Calculated properties

HSE06 + SOC gives free holes in Tl3NbS4 (I-43m, no. 217) a Seebeck coefficient at 900 K (doping 1e+18 per cm³) of 775 μV/K, a Seebeck coefficient at 900 K (doping 1e+19 per cm³) of 576 μV/K, a Seebeck coefficient at 900 K (doping 1e+20 per cm³) of 378 μV/K and a Seebeck coefficient at 900 K (doping 1e+21 per cm³) of 184 μV/K.
r2SCAN meta-GGA gives WNi4Al3 (I4/mmm) (+1% uniaxial strain along [001]) a volume of 12.3 Å³ per atom.
DFT (PBEsol) gives cubic Cs2AgBiBr6 (at a pressure of 3 GPa) a volume of 32.1 Å³ per atom.
r²SCAN+rVV10 with HSE06 band edges gives a Mg substitutional on Na in RbNaS (P4/nmm, no. 129) (under the most favorable growth conditions for the defect) (remark: further charges may be stable) a formation energy with Fermi level in mid gap of -0.73 eV.
SevenNet-0 (machine-learned potential) gives NbSbP2O10 (P4mm) a formation energy of -2.09 eV per atom.
r²SCAN with HSE06 band edges predicts that a H interstitial defect in Tb3CuSnS7 (P6_3, no. 173) has a unpaired electrons (charge +1) of 0.00, a unpaired electrons (charge 0) of 1 and a unpaired electrons (charge -1) of 0.00.
r2SCAN meta-GGA predicts that H-LiTa3O8 (Pmma, no. 51) has a calculated least direct gap of 3.51 eV and a calculated band gap with spin-orbit coupling of 2.88 eV.
PET-OMat-S (machine-learned potential) gives MoMn2Pt (P4/mmm, no. 123) a volume of 13.8 Å³ per atom.
rev-vdW-DF2 gives CaAl2Ge2 (P-3m1) a calculated band gap of 0.00 eV.
HSE06 hybrid DFT gives an O vacancy in Li8Ta2O9 (P-1, no. 2) (atomic position 2i: 0.42, 0.36, 0.06) a transition level above valence band (+2/+1) of 3.81 eV, a transition level below conduction band (+2/+1) of 1.76 eV, a transition level above valence band (+1/0) of 4.42 eV, a transition level below conduction band (+1/0) of 1.15 eV, a transition level above valence band (0/-1) of 5.39 eV and a transition level below conduction band (0/-1) of 0.17 eV.
BLYP+D3(BJ) gives a neutral Sr vacancy in Sr2InSbO6 (C2/m, no. 12) (30-atom supercell, referenced to the pure elements) (remark: doubtful: it includes the strain energy of another functional's geometry) a formation energy of 10.81 eV.
r²SCAN with HSE06 band edges predicts that a Sr vacancy in Sr2Bi2O2Se3 (C2/m, no. 12) (remark: further charges may be stable) has a transition level above valence band (0/-2) of 0.07 eV and a transition level below conduction band (0/-2) of 1.62 eV.
r2SCAN meta-GGA predicts that Sc6TeSe2S3 (C2/m, no. 12) has an elastic constant (C44) of 81.2 GPa, an elastic constant (C55) of 50.0 GPa, an elastic constant (C66) of 33.9 GPa, an elastic constant (C15) of 15.9 GPa, an elastic constant (C25) of -4.4 GPa and an elastic constant (C35) of -14.9 GPa.
r²SCAN+rVV10 gives N and O on each other's sites in C2H5KN3O4PS (P-1) (charge: 0) an energy to exchange two nearby atoms of 0.63 eV.
HSE06+D3 gives Al4SnSb2Te (I-42m) a volume of 28.5 Å³ per atom.
r2SCAN meta-GGA gives Ca3Y (P-6m2) a states at the Fermi level per eV per atom of its element (Ca 3d) of 0.38 and a states at the Fermi level per eV per atom of its element (Y 4d) of 0.47.
r²SCAN with HSE06 band edges gives an O vacancy in ScIn(BO3)2 (R-3, no. 148) an emission width at 300 K (hole capture at charge +1) of 0.95 eV.
r2SCAN meta-GGA predicts that Cd3(BO3)2 (Pnnm) (at 600 K) has a median free path (heat carriers) of 13 nm, a median speed (heat carriers) of 2.4 km/s and a median lifetime (heat carriers) of 4.8 ps.
r²SCAN+rVV10 gives NaSn2Cl5 (Pnnm, no. 58) an elastic constant (C44) of 11.6 GPa, an elastic constant (C55) of 12.9 GPa and an elastic constant (C66) of 15.4 GPa.
r²SCAN+rVV10 gives Pb2BiVO6 (P2_1/c, no. 14) an energy above hull of 0.0 meV/atom, a cohesive energy of 4.92 eV/atom, a density of 7.99 g/cm³ and a formation energy with spin-orbit coupling of -1.739 eV/atom.
HSE06 hybrid DFT gives the vacancy-H pair (V_Al–H_i) in B3 AlAs (remark: v_Al–H_i can rearrange into a lower defect; v_Al can rearrange into a lower defect) a binding energy (positive if they attract) (v_Al(0) + H_i(+1) → v_Al–H_i(+1)) of 1.33 eV, a binding energy (positive if they attract) (v_Al(-1) + H_i(+1) → v_Al–H_i(0)) of 1.91 eV, a binding energy (positive if they attract) (v_Al(-2) + H_i(+1) → v_Al–H_i(-1)) of 2.29 eV and a binding energy (positive if they attract) (v_Al(-1) + H_i(-1) → v_Al–H_i(-2)) of 2.28 eV.
r²SCAN+rVV10 predicts that MoO3(100) grown on FeSe2(101) has a work of separation of 0.35 J/m², a shortest distance across of 2.89 Å and an interface dipole of 2.00 eV.
r²SCAN+rVV10 predicts that Ag(111) grown on CaZnF4(112) has a shortest distance across of 2.38 Å and an interface dipole of -0.323 eV.
r²SCAN with HSE06 band edges predicts that crystalline Au3W/a-Al2O3, interfacial oxygen 2 nm⁻² (remark: a learned potential made the glass; doubtful) has a hole barrier of 3.195 eV.
HSE06 hybrid DFT predicts that Zr2TiCrS8 (P-3m1) (on the lattice of Zr2TiTaS8) has a net magnetic moment of 0.17 μB per atom.
r2SCAN meta-GGA predicts that BaTa2O6 (P4/mmm) has a hole mass (in the ab plane) of 2.6 m_e and a hole mass (along c) of 1.7 m_e.
optB86b-vdW gives ordered MgPbS0.5Se1.5 (P3m1, no. 156) a calculated smallest direct gap of 1.693 eV.
r²SCAN+U predicts that the (100) surface of GeVO4 (I41md) (ending in O over GeVO2) has a filled surface states above valence top of 0.91 eV and a tensile surface stress averaged over directions of 2.4 N/m.
r²SCAN+rVV10 predicts that F-43m ZnSe(100) on P-4m2 AlGaAs2(001) [zincblende (100)], fit 4 has a shortest distance across of 2.39 Å.
r2SCAN meta-GGA gives GdBi2O4At (P4/mmm, no. 123) an electron mass (in the ab plane) of 0.14 m_e and an electron mass (along c) of 0.50 m_e.
r2SCAN meta-GGA gives SiS2 (I2_13, no. 199) a volume of 28.6 Å³ per atom. Experiment gives SiS2 (I-42d) a volume of 21.34 Å³/atom (diffraction).
r2SCAN meta-GGA predicts that CeScCdH7 (C2/m, no. 12) (remark: the magnetic order is undecided) has a largest atomic moment of 0.88 μB and a magnetisation of 0.00 T.